Calculated properties

r2SCAN+U run on Pr3MoO7 [P212121] finished: net moment without 4f moments = 0.00 μB per formula unit
r2SCAN meta-GGA run on monoclinic Bi2O3 finished: mean phonon frequency (Bi) = 106 cm-1, mean phonon frequency (O) = 344 cm-1
r2SCAN+rVV10 with HSE06 band edges run on TaOI2 [C2/m], chlorine on the oxygen site (Cl_O), Δμ from equilibrium with the host's decomposition products (remark: further charges may be stable) finished: formation energy with Fermi level at valence band top (charge 0) = 2.35 eV, formation energy with Fermi level at valence band top (charge -1) = 4.39 eV
r2SCAN meta-GGA run on RhSbSe [P213] finished: electron Frohlich coupling = 0.394, electron polaron binding = 10 meV, electron polaron mass = 2.4 m_e, hole Frohlich coupling = 0.151, hole polaron binding = 3.9 meV, hole polaron mass = 0.37 m_e
r2SCAN meta-GGA run on Tb4MgIr [F-43m] (remark: 4f levels left out) finished: calculated band gap with spin-orbit coupling = 0.00 eV
r2SCAN meta-GGA run on Zr6PtIn [Pm-3] finished: formation energy = -0.43 eV per atom
r2SCAN meta-GGA run on MgRh3Ga2 [P6/mmm] finished: interband ε2 (0.5 eV) = 51, interband ε2 (0.75 eV) = 61, interband ε2 (1 eV) = 40, interband ε2 (1.25 eV) = 38, interband ε2 (1.5 eV) = 23, interband ε2 (2 eV) = 14
BLYP run on Pt5SiP [P4/mmm] finished: volume = 16.4 Å³ per atom
r2SCAN+U run on CrHfTaO6 [P42nm] finished: electrons per atom (filled shells, O 2p) = 4.9, band centre from the valence band top (filled shells, O 2p) = -3.15 eV
r2SCAN meta-GGA run on a-Fe50Co31B10W9 (remark: a learned potential made the glass; some cells are partly ordered) finished: density = 9.31 g/cm³
r2SCAN meta-GGA run on Pd2PtCd [Cmmm] finished: nearest neighbours (Pd–Cd) = 2.79 Å, nearest neighbours (Pd–Pt) = 2.79 Å
r2SCAN+rVV10 run on Ba6Sb3O2 [I4/mmm] finished: volume = 35.3 Å³ per atom
r2SCAN meta-GGA run on Ag2W2O7 [P-1], absolute temperature 300 K finished: median free path (heat carriers) = 6.8 nm, median speed (heat carriers) = 1.8 km/s, median lifetime (heat carriers) = 3.9 ps
HSE06 hybrid DFT run on TaTiMo10 [P-1] finished: formation energy = -0.10 eV per atom
r2SCAN+rVV10 run on C24H31BN9Tl [R3m] finished: electrons per atom (filled shells, C 2p) = 2.9, band centre from the valence band top (filled shells, C 2p) = -4.42 eV, electrons per atom (filled shells, N 2p) = 3.4, band centre from the valence band top (filled shells, N 2p) = -3.78 eV, electrons per atom (filled shells, H 1s) = 0.8, band centre from the valence band top (filled shells, H 1s) = -5.25 eV
HSE06 hybrid DFT run on Bi2Al4O9 [Pbam] finished: volume = 11.9 Å³ per atom [expt.: volume = 11.90 Å³/atom (diffraction)]
r2SCAN meta-GGA run on Co2NiZn [P4mm] finished: net magnetic moment = 0.00 μB per atom
r2SCAN meta-GGA run on Ni9Al2Sn [P4/mmm] finished: mean Bader basin volume (Ni) = 12.6 Å³, mean Bader basin volume (Al) = 5.1 Å³, mean Bader basin volume (Sn) = 14.4 Å³
r2SCAN+SOC run on Y2ZnSb4 [P-4m2] finished: density of states within about 0.4 eV of the Fermi level = 0.269 states/eV per atom
r2SCAN meta-GGA run on ordered Zn0.5Hg0.5Se0.25Te0.75 [P3m1] finished: lowest optical phonon at the zone centre (negative if imaginary) = 19.17 cm⁻¹
r2SCAN meta-GGA run on BaLaReN4 [P21/m] finished: mean Bader charge (Ba) = 1.54 e, mean Bader charge (La) = 1.97 e, mean Bader charge (Re) = 2.16 e, mean Bader charge (N) = -1.42 e
r2SCAN meta-GGA run on Mg8Rh2Ag [C2/m] finished: bulk modulus = 61 GPa
HSE06 hybrid DFT run on BaAg(CO3)2 [C2/c] finished: calculated band gap = 1.57 eV
HSE12s+SOC run on BeZnCd4Se6 [Cm] finished: mean electron effective mass = 0.14 electron masses
r2SCAN meta-GGA run on BaMg2GaSi [I4mm] finished: interband ε2 (3 eV) = 14, interband ε2 (5 eV) = 5.4
r2SCAN meta-GGA run on Y3CuGe2 [Pnma] finished: states at the Fermi level = 0.54 per eV per atom
HSE06 hybrid DFT run on Na2Mn2Si2O7 [P21/c] finished: calculated band gap = 3.90 eV
r2SCAN meta-GGA run on TaCoSi [Pnma] finished: volume = 13.1 Å³ per atom
r2SCAN meta-GGA run on CaSnF4 [P4/mmm] finished: field gradient Vzz (F) = -0.67 ×10²¹ V/m², field gradient's asymmetry (F) = 0.25
HSE06 hybrid DFT run on Rb3Sb2Br9 [P-3m1] finished: calculated band gap = 2.50 eV [expt.: optical gap = 2.48 eV]
optPBE-vdW run on Hf2V3Mn [R-3m] finished: lowest optical phonon at the zone centre (negative if imaginary) = 140.8 cm⁻¹
r2SCAN+rVV10 run on Rb3PaPu2S6 [C2/m] finished: nearest neighbours (Pa–S) = 2.77 Å, nearest neighbours (Pu–S) = 2.85 Å, nearest neighbours (Rb–S) = 3.30 Å